Calculations on C40 NbSi2 (P6222) with PBEsol+DMFT yield a Sommerfeld coefficient γ of 2.790 mJ/(mol K²). In experiments on it, the Sommerfeld coefficient is 3.45 mJ/(mol K²) (low-temperature specific heat).

With PBEsol+DMFT, we obtain for nickel ditelluride (NiTe$_2$) (P6$_3$/mmc) a Sommerfeld coefficient γ of 4.542 mJ/(mol K²). When NiTe2 (P-3m1) is measured, the Sommerfeld coefficient is 4.59 mJ/(mol K²) (from the low-temperature heat capacity, on a single crystal).

With PBEsol+DMFT, we obtain for vanadium disilicide (VSi$_2$) (Fddd) a Sommerfeld coefficient γ of 4.482 mJ/(mol K²). As measured, VSi2 (P6222) has a Sommerfeld coefficient of 6.06 mJ/(mol K²) (low-temperature specific heat).

Calculations on palladium silicide (Pd$_2$Si) (Fm$\bar{3}$m) with PBEsol+DMFT yield a Sommerfeld coefficient γ of 3.945 mJ/(mol K²). When Pd2Si (P-62m) is measured, the Sommerfeld coefficient is 1.659 mJ/(mol K²) (low-temperature specific heat).

Calculations on Ti$_2$VSiC$_4$ (P3m1) (-1.5% axial strain in the [11$\bar{2}$0] direction) with PBEsol+DMFT yield a Sommerfeld coefficient γ of 8.152 mJ/(mol K²).

With PBEsol+DMFT, we obtain for Ni$_3$Ru$_2$Co$_2$ (R3m) a Sommerfeld coefficient γ of 86.10 mJ/(mol K²).

Calculations on Al$_4$PtRh$_2$ (C2/m) with PBEsol+DMFT yield a Sommerfeld coefficient γ of 4.319 mJ/(mol K²).

With PBEsol+DMFT, we obtain for the (0001) surface plane of C40 niobium digermanide (NbGe2) (film thickness 6.8 Å) a Sommerfeld coefficient γ of 8.547 mJ/(mol K²).

With PBEsol+DMFT, we obtain for RuW$_5$Ta$_6$ (Immm) a Sommerfeld coefficient γ of 15.11 mJ/(mol K²).

With PBEsol+DMFT, we obtain for Nb2CrFe3 (P63/mmc) (+1.2% uniaxial strain along [0001]) a Sommerfeld coefficient γ of 38.964 mJ/(mol K²).

With PBEsol+DMFT, we obtain for Mn$_4$Ca$_4$P$_4$CN$_3$ (I4mm) a Sommerfeld coefficient γ of 78.70 mJ/(mol K²).

With PBEsol+DMFT, we obtain for Co$_2$RuV (P4/mmm) a Sommerfeld coefficient γ of 14.876 mJ/(mol K²).